Computed values

When HfB12(110) on top of Y2Ti2O7(110) is calculated with r²SCAN+rVV10 with HSE06 band edges (remark: this method failed a lab check: a barrier's change between two metals on one substrate), the electron barrier is 0.549 eV and the hole barrier is 3.95 eV.
We ran HSE06 hybrid DFT on AsO4Sb in I41md (lattice parameters set to RuAsO4 values) and found that its calculated band gap is 1.80 eV.
When NpFe2Ge2 in C2/m is calculated with r2SCAN meta-GGA, the elastic constant (C46) is 4.8 GPa.
When RbHgMnCl5 in C2/c is calculated with HSE06 hybrid DFT, the calculated least direct gap is 3.03 eV and the calculated band gap with spin-orbit coupling is 3.01 eV.
When As4Ba3Pt4 in Immm is calculated with r2SCAN meta-GGA (remark: metallic, and in good metals electrons carry most of the heat), the bulk over shear modulus is 2.25, the longitudinal sound speed is 3.73 km/s, the transverse sound speed is 1.97 km/s, the mean sound speed is 2.21 km/s, the Debye temperature is 228 K and the minimum lattice thermal conductivity is 0.51 W/(m K).
When interstitial H in BaSi2O5 in Pnma (in the growth that favours it most) is calculated with r²SCAN with HSE06 band edges, the formation energy with Fermi level in mid gap is 1.05 eV.
We ran r²SCAN+rVV10 on C6H14Cl2CuN6O4 in P21/c and found that its electron mass (along c) is 16 m_e.
We ran HSE06 hybrid DFT on BiGaPt2Zr2 in I-42d (under biaxial strain of +2% in the (110) plane, other dimensions fixed) and found that its calculated band gap is 1.12 eV.
We ran r²SCAN+rVV10 on Sb2Se5Sn in P1 and found that its hole density of states mass is 2.8 m_e, its effective density of valence states at 300 K is 1.2e+20 per cm³ and its distance to the next valence band is 0.17 eV.
When Hf2Zn3Ga in Fmmm is calculated with r2SCAN meta-GGA, the unscreened plasma energy of free electrons is 3.86 eV, the least unscreened plasma energy over polarisations is 3.61 eV, the lowest plasmon is 15.93 eV, the sunlight absorbed by an opaque piece is 49 %, the daylight through a 10 nm film is 28 % and the width of hyperbolic range is 0.00 eV.
We ran r2SCAN meta-GGA on the (10-2) surface of MnFeB in C2/m and found that its work function is 4.71 eV.
When O12Se3Yb2 in P21/c is calculated with r2SCAN meta-GGA, the formation energy is -1.58 eV/atom.
We ran DFT (PBEsol) on In3Al3P5As in Cm and found that its longitudinal speed of sound in a polycrystal is 5.590 km/s, its transverse speed of sound in a polycrystal is 3.047 km/s and its elastic Debye temperature is 355.0 K.
We ran HSE06 hybrid DFT on interstitial H in amorphous HfAl2O5 (mean over sites) (remark: this method missed its lab check; a learned potential made the glass) and found that its vertical level above valence band (charge -1 to 0) is 0.36 eV and its vertical level below conduction band (charge -1 to 0) is 5.37 eV.
When F11Mn2Pa in C2/c is calculated with r²SCAN+U, the electrons per atom (filled shells, Mn 3d) is 4.7, the band centre from the valence band top (filled shells, Mn 3d) is -3.12 eV, the electrons per atom (filled shells, Pa 6d) is 1.2, the band centre from the valence band top (filled shells, Pa 6d) is -4.53 eV, the electrons per atom (filled shells, Pa 5f) is 1.3 and the band centre from the valence band top (filled shells, Pa 5f) is -3.45 eV.
We ran r2SCAN meta-GGA on BiO4Ta in Pnna and found that its lattice constant a is 5.659 Å and its lattice constant b is 11.803 Å. Measurements on BiO4Ta (Pnna) find a = 5.638, b = 11.773, c = 4.961 Å (diffraction, on the paper's own axes).